Within DFT (r2SCAN), Sc₂NiB₄ (space group Ibam) is found to have a formation energy of -0.08 eV per atom.

barium titanium trisulfide (space group P4mm) was studied in DFT-PBEsol, where its formation energy equals -1.71 eV per atom.

CsNb₆S₈ (space group P3̄) was studied in DFT (r2SCAN), where its formation energy equals -1.35 eV per atom.

Hf3Sn (space group Cmcm) was studied in DFT-PBEsol, where its formation energy equals -0.30 eV per atom.

Within r²SCAN+rVV10, BeSnBi₂ (space group P3m1) is found to have a formation energy of 0.10 eV per atom.

CaAg₂ (space group P6/mmm) was studied in MS2 (remark: doubtful: it includes the strain energy of another functional's geometry), where its formation energy equals -0.20 eV per atom. Experimentally, CaAg2 (Imma) has a formation enthalpy of -72 kJ/mol (by solution calorimetry).

Within DFT-PBEsol, Ga₂Al₄N₃As₃ (space group Cm) is found to have a formation energy of -0.49 eV per atom.

Within DFT (r2SCAN), In₂HfO₅ (space group Pnma) is found to have a formation energy of -2.47 eV per atom.

Within hybrid DFT (HSE06), SrCaAu₂P₂ (space group Imm2) (remark: doubtful: it includes the strain energy of another functional's geometry) is found to have a formation energy of -0.95 eV per atom.

Within DFT (r2SCAN), Mg₂Ga₉Sn (space group P4/mmm) is found to have a formation energy of 0.05 eV per atom.

Within r²SCAN+rVV10, a disordered solid solution of Ti₃Te₃Se (space group C2/m) is found to have a formation energy of -0.98 eV per atom.

Within hybrid DFT (HSE06), Li5NbO5 (space group P-1) is found to have a formation energy of -2.35 eV per atom.

Ba6Ca2RuIr3O18 (space group Cm) was studied in DFT (r2SCAN), where its formation energy equals -2.24 eV per atom.

Ta₆CSb (space group R3̄) was studied in DFT-PBEsol, where its formation energy equals -0.11 eV per atom.

Sr3In2P4 (space group C2/c) was studied in r²SCAN+rVV10, where its formation energy equals -1.01 eV per atom.

Fr₂Na₃H₅ (space group C2/m) was studied in DFT (r2SCAN), where its formation energy equals -0.21 eV per atom.

FeNiAu₂ (space group P4mm) was studied in DFT (r2SCAN), where its formation energy equals 0.03 eV per atom.

Within DFT-PBEsol, AlYZn2 (space group Fm-3m) is found to have a formation energy of -0.32 eV per atom.

Within SOGGA11, Nb₇Si (space group I4/mmm) (remark: doubtful: it includes the strain energy of another functional's geometry) is found to have a formation energy of -0.08 eV per atom.

MnP₂O₇ (space group P1̄) was studied in r²SCAN+U, where its formation energy equals -2.25 eV per atom.

HfPt₅Ge (space group P4/mmm) was studied in DFT (r2SCAN), where its formation energy equals -0.90 eV per atom.

CuTeAsSe (space group R3m) was studied in PET-MAD-S 1.6 (machine-learned potential), where its formation energy equals 0.02 eV per atom.

RaAuF₆ (space group P1̄) was studied in DFT (r2SCAN), where its formation energy equals -2.29 eV per atom.

TcAg₂Zn (space group R3̄m) was studied in DFT (r2SCAN), where its formation energy equals 0.00 eV per atom.

Within DFT (r2SCAN), Ta₄Nb₃Co₆ (space group R3̄m) is found to have a formation energy of -0.12 eV per atom.

palladium(IV) fluoride (space group Fdd2) was studied in DFT (r2SCAN), where its formation energy equals -1.37 eV per atom.

Within DFT (r2SCAN), FePdP (space group P6̄2m) is found to have a formation energy of -0.39 eV per atom.

MgCd2Hg2Te5 (space group I-4m2) was studied in vdW-DF3-opt2, where its formation energy equals -0.35 eV per atom.

Within PET-OMat-S (machine-learned potential), MgMoRu₂ (space group P4/mmm) is found to have a formation energy of -0.04 eV per atom.

Within r²SCAN+rVV10, KCuSnSe3 (space group C2/c) is found to have a formation energy of -0.70 eV per atom.

Within TM, Ca₅PdAg₄ (space group P4/mmm) (remark: doubtful: it includes the strain energy of another functional's geometry) is found to have a formation energy of -0.24 eV per atom.

LaBiO2S (space group P21/m) was studied in DFT (r2SCAN), where its formation energy equals -2.23 eV per atom.